DFT results

crystal	symmetry	method	remark	result	lab value
B2 RuAl	Pm-3m	DFT-PBE	-	density of states within about 0.2 eV of the Fermi level 0.774 states/eV per atom; mean Fermi velocity 5.665 10⁵ m/s; Drude plasma energy (mean over directions) 7.852 eV; resistivity times mean free path, ρλ (mean over directions) 5.540 10⁻¹⁶ Ω m²	-
ZrPtSi	F-43m	PBEsol, quasi-harmonic to first order	-	mean linear thermal expansion at 300 K by PBEsol 6.4 10⁻⁶/K; mean linear thermal expansion from 300 to 1000 K by PBEsol 6.9 10⁻⁶/K; mean Grüneisen parameter at 300 K by PBEsol 1.58	-
wurtzite magnesia	-	DFT-PBEsol	-	volume 11.8 Å³/atom	MgO (Fm-3m): volume = 9.35 Å³/atom (300 K, diffraction)
orthorhombic NbMnP	Pnma	DFT-PBE	-	bulk modulus 214 GPa	-
KLaO2	P4/nmm	r²SCAN+rVV10	without LO-TO splitting	highest zone-center phonon 601 cm-1	-
tetragonal Ga2AlN3	I-4m2	PBEsol on HSE06 bands with spin–orbit coupling	-	hole mobility at 300 K (in the basal plane) 74.23 cm²/(V s); hole mobility at 300 K (along c) 62.35 cm²/(V s); hole mobility at 300 K (in the strained plane, on average) 74.23 cm²/(V s); hole mobility at 300 K (normal to the strained plane) 62.35 cm²/(V s)	-
hexagonal Ta2CAs	P6_3/mmc	PBEsol, Reuss's bound at 300 K	-	Reuss bulk modulus at 300 K by PBEsol 228 GPa	-
rhombohedral LuFeCrO4	R3m	CHGNet 0.3.0 (machine-learned potential)	-	shear modulus (Hill average) 29.89 GPa; Young's modulus (Hill average) 83.12 GPa; elastic constant C11 180.7 GPa; elastic constant C12 145.7 GPa; elastic constant C13 80.00 GPa; elastic constant C33 178.2 GPa	-
trigonal CuNiAl3	P3m1	PET-OMat-S (machine-learned potential)	-	shear modulus (Hill average) 78.50 GPa; Young's modulus (Hill average) 193.3 GPa; elastic constant C11 221.8 GPa; elastic constant C12 77.10 GPa; elastic constant C13 51.64 GPa; elastic constant C33 274.4 GPa	-
Bi2Ge3Te6	R-3m	r²SCAN+D4	-	density 6.96 g/cm³; energy above competing phases 53 meV/atom	density = 7.111 g/cm³ (trigonal, calculated from lattice parameters)
LuAl(BO3)2	R-3	DFT-PBE	-	volume 9.8 Å³/atom	-
tetragonal Ti2HfCN2	I4/mmm	DFT (LDA)	-	volume 10.1 Å³/atom	-